Calculated properties

r2SCAN predicts that Sc2Zn3Sn3 (Pmmm) has a DOS at the Fermi level (SOC included) of 0.40 per eV per atom.

rVV10 predicts that ScB2N3 (P-6m2) has an average volume per atom of 10.3 Å³/atom.

r2SCAN+rVV10 gives the (001) facet of Sc2SrSe4 (Pnma) (terminated by Se over Sr, from the bulk band edges) a surface IP of 5.45 eV.

PBEsol+U predicts that IrTiBa4O8 (Cmmm) (remark: has imaginary modes) has a high-frequency dielectric constant of 6.00, a refractive index (RI) of 2.45, a birefringence Δn of 0.120, a reflectance in the transparent region below the gap of 0.177, an electronic polarisability of 31.3 Å³ per formula unit and a maximum polar-mode LO frequency ωLO of 649 cm⁻¹.

r2SCAN+rVV10 shifted to the HSE06 gap gives PaCuRbTe3 (Cmcm) a static index of refraction (electronic only) of 2.56, a high-frequency dielectric constant of 6.55, a n(589 nm) of 2.82, a birefringence in the long-wavelength limit of 0.268, a refractive-index anisotropy at 589 nm of 0.385 and a photon energy hν at the 1 per micron onset of direct absorption of 2.03 eV.

In experiments on U (Im-3m), the volume is 22.22 Å³/atom (diffraction). r2SCAN predicts that γ-U has an average volume per atom of 19.7 Å³/atom.

r2SCAN+rVV10 gives GaSrK2Br5 (Cmc21) an energy above the convex hull of 114 meV per atom, an E_coh per atom of 3.32 eV atom⁻¹ and a mass density of 3.34 g/cm3.

r2SCAN+rVV10 gives La6Te3SeS2 (C2/m) an unscreened Drude plasma energy of 2.39 eV, a lowest of the three principal unscreened plasma energies of 1.28 eV, a lowest plasmon energy of 11.04 eV, a plasmonic quality factor −ε1/ε2 at 633 nm of 0.26, a solar absorptance of an opaque sample of 51 % and a daylight transmission at 10 nm thickness of 73 %.